Computed values

Calculations on Heusler Pd2MnAl with r2SCAN meta-GGA yield a vibrational contribution to the entropy at 50 K of 13.6 J/(mol K), a vibrational contribution to the entropy at 100 K of 44.8 J/(mol K), a vibrational contribution to the entropy at 200 K of 97.6 J/(mol K), a vibrational contribution to the entropy at 298 K of 134.0 J/(mol K), a vibrational contribution to the entropy at 600 K of 201.2 J/(mol K) and a vibrational contribution to the entropy at 1000 K of 252.0 J/(mol K).
Calculations on Ca3Ga3SbSi2O14 (space group #150) with r2SCAN meta-GGA yield a vibrational contribution to the entropy at 50 K of 34 J/(mol K), a vibrational contribution to the entropy at 100 K of 115 J/(mol K), a vibrational contribution to the entropy at 200 K of 285 J/(mol K), a vibrational contribution to the entropy at 298 K of 432 J/(mol K), a vibrational contribution to the entropy at 600 K of 759 J/(mol K) and a vibrational contribution to the entropy at 1000 K of 1033 J/(mol K).
With r2SCAN+rVV10, we obtain for ScPoBr (space group #59) a vibrational contribution to the entropy at 50 K of 24.0 J/(mol K), a vibrational contribution to the entropy at 100 K of 57.0 J/(mol K), a vibrational contribution to the entropy at 200 K of 101.7 J/(mol K), a vibrational contribution to the entropy at 298 K of 129.9 J/(mol K), a vibrational contribution to the entropy at 600 K of 181.5 J/(mol K) and a vibrational contribution to the entropy at 1000 K of 219.3 J/(mol K).
Calculations on ordered inverse spinel magnesium orthostannate (Mg2SnO4) (space group #91) with r2SCAN meta-GGA yield a vibrational contribution to the entropy at 50 K of 3.5 J/(mol K), a vibrational contribution to the entropy at 100 K of 18.9 J/(mol K), a vibrational contribution to the entropy at 200 K of 64.4 J/(mol K), a vibrational contribution to the entropy at 298 K of 109.2 J/(mol K), a vibrational contribution to the entropy at 600 K of 212.8 J/(mol K) and a vibrational contribution to the entropy at 1000 K of 297.5 J/(mol K).
With r2SCAN meta-GGA, we obtain for cristobalite-type boron arsenate (BAsO4) a vibrational contribution to the entropy at 50 K of 4.2 J/(mol K), a vibrational contribution to the entropy at 100 K of 16.8 J/(mol K), a vibrational contribution to the entropy at 200 K of 47.4 J/(mol K), a vibrational contribution to the entropy at 298 K of 77.4 J/(mol K), a vibrational contribution to the entropy at 600 K of 152.4 J/(mol K) and a vibrational contribution to the entropy at 1000 K of 220.8 J/(mol K).
Calculations on CaGe (space group Cmcm) with r2SCAN meta-GGA yield a vibrational contribution to the entropy at 50 K of 5.8 J/(mol K), a vibrational contribution to the entropy at 100 K of 22.6 J/(mol K), a vibrational contribution to the entropy at 200 K of 50.4 J/(mol K), a vibrational contribution to the entropy at 298 K of 68.8 J/(mol K), a vibrational contribution to the entropy at 600 K of 102.8 J/(mol K) and a vibrational contribution to the entropy at 1000 K of 128.2 J/(mol K).
With r2SCAN meta-GGA, we obtain for calcium metaniobate (CaNb2O6) (space group #12) a vibrational contribution to the entropy at 50 K of 9.9 J/(mol K), a vibrational contribution to the entropy at 100 K of 41.4 J/(mol K), a vibrational contribution to the entropy at 200 K of 113.4 J/(mol K), a vibrational contribution to the entropy at 298 K of 174.6 J/(mol K), a vibrational contribution to the entropy at 600 K of 306.9 J/(mol K) and a vibrational contribution to the entropy at 1000 K of 415.8 J/(mol K). When CaNb2O6 (Pbcn) is measured, the standard entropy is 167.3 J/(mol K) (298.15 K, low-temperature heat capacity).
With r2SCAN meta-GGA, we obtain for GaOF (space group #92) a vibrational contribution to the entropy at 50 K of 3.6 J/(mol K), a vibrational contribution to the entropy at 100 K of 13.8 J/(mol K), a vibrational contribution to the entropy at 200 K of 37.8 J/(mol K), a vibrational contribution to the entropy at 298 K of 58.5 J/(mol K), a vibrational contribution to the entropy at 600 K of 103.2 J/(mol K) and a vibrational contribution to the entropy at 1000 K of 139.8 J/(mol K).
With r2SCAN meta-GGA, we obtain for tetragonal copper cadmium germanium selenide (Cu2CdGeSe4) a vibrational contribution to the entropy at 50 K of 48.0 J/(mol K), a vibrational contribution to the entropy at 100 K of 122.4 J/(mol K), a vibrational contribution to the entropy at 200 K of 235.2 J/(mol K), a vibrational contribution to the entropy at 298 K of 309.6 J/(mol K), a vibrational contribution to the entropy at 600 K of 445.6 J/(mol K) and a vibrational contribution to the entropy at 1000 K of 546.4 J/(mol K).
With r2SCAN meta-GGA, we obtain for Y6AsO12 (space group #148) a vibrational contribution to the entropy at 50 K of 21 J/(mol K), a vibrational contribution to the entropy at 100 K of 87 J/(mol K), a vibrational contribution to the entropy at 200 K of 245 J/(mol K), a vibrational contribution to the entropy at 298 K of 382 J/(mol K), a vibrational contribution to the entropy at 600 K of 674 J/(mol K) and a vibrational contribution to the entropy at 1000 K of 908 J/(mol K).
With r2SCAN meta-GGA, we obtain for Cu3POSe3 (space group #8) a vibrational contribution to the entropy at 50 K of 44.0 J/(mol K), a vibrational contribution to the entropy at 100 K of 108.8 J/(mol K), a vibrational contribution to the entropy at 200 K of 208.8 J/(mol K), a vibrational contribution to the entropy at 298 K of 277.6 J/(mol K), a vibrational contribution to the entropy at 600 K of 408.8 J/(mol K) and a vibrational contribution to the entropy at 1000 K of 508.8 J/(mol K).
Calculations on Ca(N3)2·2H2O (space group #14) with r2SCAN+rVV10 yield a vibrational contribution to the entropy at 50 K of 12 J/(mol K), a vibrational contribution to the entropy at 100 K of 48 J/(mol K), a vibrational contribution to the entropy at 200 K of 126 J/(mol K), a vibrational contribution to the entropy at 298 K of 190 J/(mol K), a vibrational contribution to the entropy at 600 K of 335 J/(mol K) and a vibrational contribution to the entropy at 1000 K of 464 J/(mol K).
With r2SCAN meta-GGA, we obtain for FeB-type YNi a vibrational contribution to the entropy at 50 K of 9.0 J/(mol K), a vibrational contribution to the entropy at 100 K of 29.0 J/(mol K), a vibrational contribution to the entropy at 200 K of 58.6 J/(mol K), a vibrational contribution to the entropy at 298 K of 77.6 J/(mol K), a vibrational contribution to the entropy at 600 K of 111.8 J/(mol K) and a vibrational contribution to the entropy at 1000 K of 137.2 J/(mol K).
Calculations on Rb2AgPS4 (space group #2) with r2SCAN+rVV10 yield a vibrational contribution to the entropy at 50 K of 56.8 J/(mol K), a vibrational contribution to the entropy at 100 K of 126.4 J/(mol K), a vibrational contribution to the entropy at 200 K of 226.4 J/(mol K), a vibrational contribution to the entropy at 298 K of 295.2 J/(mol K), a vibrational contribution to the entropy at 600 K of 427.2 J/(mol K) and a vibrational contribution to the entropy at 1000 K of 527.2 J/(mol K).
With r2SCAN+rVV10, we obtain for YInSeS (space group #160) a vibrational contribution to the entropy at 50 K of 31.6 J/(mol K), a vibrational contribution to the entropy at 100 K of 72.0 J/(mol K), a vibrational contribution to the entropy at 200 K of 129.6 J/(mol K), a vibrational contribution to the entropy at 298 K of 166.8 J/(mol K), a vibrational contribution to the entropy at 600 K of 234.8 J/(mol K) and a vibrational contribution to the entropy at 1000 K of 285.6 J/(mol K).
Calculations on Hf2TeS6 (space group #12) with r2SCAN+rVV10 yield a vibrational contribution to the entropy at 50 K of 39.6 J/(mol K), a vibrational contribution to the entropy at 100 K of 99.9 J/(mol K), a vibrational contribution to the entropy at 200 K of 207.9 J/(mol K), a vibrational contribution to the entropy at 298 K of 286.2 J/(mol K), a vibrational contribution to the entropy at 600 K of 435.6 J/(mol K) and a vibrational contribution to the entropy at 1000 K of 549.0 J/(mol K).
With r2SCAN+U, we obtain for LiFeSi2O6 (space group P21/c) a vibrational contribution to the entropy at 50 K of 5 J/(mol K), a vibrational contribution to the entropy at 100 K of 26 J/(mol K), a vibrational contribution to the entropy at 200 K of 87 J/(mol K), a vibrational contribution to the entropy at 298 K of 144 J/(mol K), a vibrational contribution to the entropy at 600 K of 279 J/(mol K) and a vibrational contribution to the entropy at 1000 K of 396 J/(mol K).
Calculations on MgCoGe2O6 (space group #2) with r2SCAN+U yield a vibrational contribution to the entropy at 50 K of 7 J/(mol K), a vibrational contribution to the entropy at 100 K of 34 J/(mol K), a vibrational contribution to the entropy at 200 K of 104 J/(mol K), a vibrational contribution to the entropy at 298 K of 169 J/(mol K), a vibrational contribution to the entropy at 600 K of 314 J/(mol K) and a vibrational contribution to the entropy at 1000 K of 434 J/(mol K).
Calculations on CuTaO3F (space group #2) with r2SCAN meta-GGA yield a vibrational contribution to the entropy at 50 K of 9.6 J/(mol K), a vibrational contribution to the entropy at 100 K of 33.0 J/(mol K), a vibrational contribution to the entropy at 200 K of 84.0 J/(mol K), a vibrational contribution to the entropy at 298 K of 126.0 J/(mol K), a vibrational contribution to the entropy at 600 K of 216.0 J/(mol K) and a vibrational contribution to the entropy at 1000 K of 288.6 J/(mol K).
Calculations on ScAlSe3 (space group Pnma) with r2SCAN+rVV10 yield a vibrational contribution to the entropy at 50 K of 18.5 J/(mol K), a vibrational contribution to the entropy at 100 K of 55.5 J/(mol K), a vibrational contribution to the entropy at 200 K of 117.5 J/(mol K), a vibrational contribution to the entropy at 298 K of 161.5 J/(mol K), a vibrational contribution to the entropy at 600 K of 244.5 J/(mol K) and a vibrational contribution to the entropy at 1000 K of 307.0 J/(mol K).
With r2SCAN meta-GGA, we obtain for Y3C4 (space group P4/mnc) a vibrational contribution to the entropy at 50 K of 8.4 J/(mol K), a vibrational contribution to the entropy at 100 K of 36.4 J/(mol K), a vibrational contribution to the entropy at 200 K of 96.6 J/(mol K), a vibrational contribution to the entropy at 298 K of 145.6 J/(mol K), a vibrational contribution to the entropy at 600 K of 248.5 J/(mol K) and a vibrational contribution to the entropy at 1000 K of 331.8 J/(mol K).
Calculations on MgSn4Te5 (space group #166) with r2SCAN+rVV10 yield a vibrational contribution to the entropy at 50 K of 95 J/(mol K), a vibrational contribution to the entropy at 100 K of 226 J/(mol K), a vibrational contribution to the entropy at 200 K of 386 J/(mol K), a vibrational contribution to the entropy at 298 K of 483 J/(mol K), a vibrational contribution to the entropy at 600 K of 656 J/(mol K) and a vibrational contribution to the entropy at 1000 K of 783 J/(mol K).
With r2SCAN meta-GGA, we obtain for Ga7BN8 (space group #8) a vibrational contribution to the entropy at 50 K of 8 J/(mol K), a vibrational contribution to the entropy at 100 K of 45 J/(mol K), a vibrational contribution to the entropy at 200 K of 142 J/(mol K), a vibrational contribution to the entropy at 298 K of 235 J/(mol K), a vibrational contribution to the entropy at 600 K of 458 J/(mol K) and a vibrational contribution to the entropy at 1000 K of 646 J/(mol K).
Calculations on Hf2Al (space group #140) with r2SCAN meta-GGA yield a vibrational contribution to the entropy at 50 K of 13.8 J/(mol K), a vibrational contribution to the entropy at 100 K of 39.9 J/(mol K), a vibrational contribution to the entropy at 200 K of 79.5 J/(mol K), a vibrational contribution to the entropy at 298 K of 106.5 J/(mol K), a vibrational contribution to the entropy at 600 K of 156.9 J/(mol K) and a vibrational contribution to the entropy at 1000 K of 194.7 J/(mol K).
Calculations on yttrium trifluoride (YF3) (space group #165) with r2SCAN meta-GGA yield a vibrational contribution to the entropy at 50 K of 5.2 J/(mol K), a vibrational contribution to the entropy at 100 K of 22.0 J/(mol K), a vibrational contribution to the entropy at 200 K of 60.4 J/(mol K), a vibrational contribution to the entropy at 298 K of 92.0 J/(mol K), a vibrational contribution to the entropy at 600 K of 156.0 J/(mol K) and a vibrational contribution to the entropy at 1000 K of 205.6 J/(mol K). Experimentally, YF3 (Pnma) has a standard entropy of 88.72 J/(mol K) (298.15 K, calorimetric value).
With r2SCAN+rVV10, we obtain for ordered Hg0.5Cd0.5S (space group #122) a vibrational contribution to the entropy at 50 K of 19.4 J/(mol K), a vibrational contribution to the entropy at 100 K of 37.0 J/(mol K), a vibrational contribution to the entropy at 200 K of 63.2 J/(mol K), a vibrational contribution to the entropy at 298 K of 81.2 J/(mol K), a vibrational contribution to the entropy at 600 K of 114.8 J/(mol K) and a vibrational contribution to the entropy at 1000 K of 140.0 J/(mol K).
Calculations on Ca3YTi4O12 (space group #6) with r2SCAN+U yield a vibrational contribution to the entropy at 50 K of 12 J/(mol K), a vibrational contribution to the entropy at 100 K of 70 J/(mol K), a vibrational contribution to the entropy at 200 K of 228 J/(mol K), a vibrational contribution to the entropy at 298 K of 370 J/(mol K), a vibrational contribution to the entropy at 600 K of 678 J/(mol K) and a vibrational contribution to the entropy at 1000 K of 922 J/(mol K).
Calculations on Sc3As2 (space group Pnma) with r2SCAN meta-GGA yield a vibrational contribution to the entropy at 50 K of 9.5 J/(mol K), a vibrational contribution to the entropy at 100 K of 42.5 J/(mol K), a vibrational contribution to the entropy at 200 K of 106.0 J/(mol K), a vibrational contribution to the entropy at 298 K of 150.5 J/(mol K), a vibrational contribution to the entropy at 600 K of 234.5 J/(mol K) and a vibrational contribution to the entropy at 1000 K of 297.5 J/(mol K).
Calculations on TcC3O3Cl (space group #217) with r2SCAN+rVV10 yield a vibrational contribution to the entropy at 50 K of 23.2 J/(mol K), a vibrational contribution to the entropy at 100 K of 63.2 J/(mol K), a vibrational contribution to the entropy at 200 K of 128.0 J/(mol K), a vibrational contribution to the entropy at 298 K of 179.2 J/(mol K), a vibrational contribution to the entropy at 600 K of 287.2 J/(mol K) and a vibrational contribution to the entropy at 1000 K of 376.8 J/(mol K).
With r2SCAN+U, we obtain for WMoO4 (space group Cmmm) a vibrational contribution to the entropy at 50 K of 5.4 J/(mol K), a vibrational contribution to the entropy at 100 K of 22.2 J/(mol K), a vibrational contribution to the entropy at 200 K of 65.4 J/(mol K), a vibrational contribution to the entropy at 298 K of 105.0 J/(mol K), a vibrational contribution to the entropy at 600 K of 193.2 J/(mol K) and a vibrational contribution to the entropy at 1000 K of 265.2 J/(mol K).
With r2SCAN meta-GGA, we obtain for RbSbBrF3 (space group P-1) a vibrational contribution to the entropy at 50 K of 44.4 J/(mol K), a vibrational contribution to the entropy at 100 K of 99.6 J/(mol K), a vibrational contribution to the entropy at 200 K of 177.0 J/(mol K), a vibrational contribution to the entropy at 298 K of 229.2 J/(mol K), a vibrational contribution to the entropy at 600 K of 328.2 J/(mol K) and a vibrational contribution to the entropy at 1000 K of 403.2 J/(mol K).
Calculations on praseodymium stannate pyrochlore (Pr2Sn2O7) with r2SCAN meta-GGA yield a vibrational contribution to the entropy at 50 K of 15 J/(mol K), a vibrational contribution to the entropy at 100 K of 57 J/(mol K), a vibrational contribution to the entropy at 200 K of 148 J/(mol K), a vibrational contribution to the entropy at 298 K of 228 J/(mol K), a vibrational contribution to the entropy at 600 K of 395 J/(mol K) and a vibrational contribution to the entropy at 1000 K of 529 J/(mol K).